First-principles data

Neutral Cu_Sb (5-fold site) in SrCu2Sb2 (#129) (30-atom supercell) was studied in r²SCAN+D3(BJ), where its electronic density of states near the Fermi level (within about 0.4 eV) equals 0.226 states/eV per atom.

Within r²SCAN, SrSbI (P4/nmm) is found to have a net magnetization of 0.00 Bohr magnetons per atom.

Within LDA, Pb2SnS2Se (#139) (remark: without LO-TO splitting) is found to have a top zone-centre optical mode of 172 cm⁻¹.

Within r²SCAN, KY2FeS5 (#156) is found to have a maximum local moment m_max of 3.51 μ_B, a saturation magnetisation μ_0M_s of 0.00 T and a lowest energy among non-FM spin configurations, referenced to FM of -326.5 meV per magnetic atom.

Measurements on NbAs (I41md) at ambient pressure find a volume of 17.39 Å³/atom (diffraction). NbAs (#109) (at 5 GPa) was studied in GGA-PBEsol, where its cell volume per atom equals 16.7 Å3/atom.

LaY3S6 (#11) was studied in r²SCAN, where its mass per unit volume equals 4.12 g/cm3, its formation energy ΔEcp relative to the most competing phases equals -11 meV atom⁻¹ and its E_coh equals 5.86 eV/atom.

In experiments on InSb (F-43m), the volume is 33.98 Å³/atom (diffraction). Within GGA-PBEsol, InSb is found to have a cell volume per atom of 34.7 Å3/atom.

Li2Y2Co15 (#12) was studied in r²SCAN, where its maximum local moment m_max equals 2.00 μ_B, its saturation magnetisation μ_0M_s equals 1.17 T, its magnitude of the spin polarization at the Fermi level equals 59 % and its lowest energy among non-FM spin configurations, referenced to FM equals 42 meV per magnetic atom.

alpha-ZrNCl was studied in r²SCAN+rVV10, where its mass per unit volume equals 3.96 g/cm3 and its E_coh equals 6.16 eV/atom.

SrInAsO (R3m) was studied in r²SCAN with independent particles and r²SCAN's gap, where absorption reaches 1 per μm, where its E(α = 1 μm⁻¹) equals 1.31 eV.

LiVMoO6 (#40) was studied in GGA-PBE, where its net magnetization equals 0.00 Bohr magnetons per atom.

K4O(O2) (C2/m) was studied in HSE, where its theoretical minimum direct band gap equals 3.78 eV.

Within r²SCAN, Cs3Sb2I7Br2 (#5) is found to have a cell volume per atom of 46.5 Å3/atom.

When CaBr2 (Pnnm) is measured, the density is 3.3 g/cm³ (298 K) and the cohesive energy is 3.76 eV per atom (heats of formation). Within r²SCAN+rVV10, orthorhombic CaBr2 is found to have a mass per unit volume of 3.45 g/cm3, a formation energy ΔEcp relative to the most competing phases of 6 meV atom⁻¹ and an E_coh of 4.02 eV/atom.

Within r²SCAN+rVV10, Tl2TiS3 (#63) is found to have a cell volume per atom of 25.6 Å3/atom.

LiCu2Ga (#225) was studied in r²SCAN, where its mass per unit volume equals 6.87 g/cm3, its E_coh equals 3.24 eV/atom and its density of states at the Fermi energy equals 0.26 per eV per atom.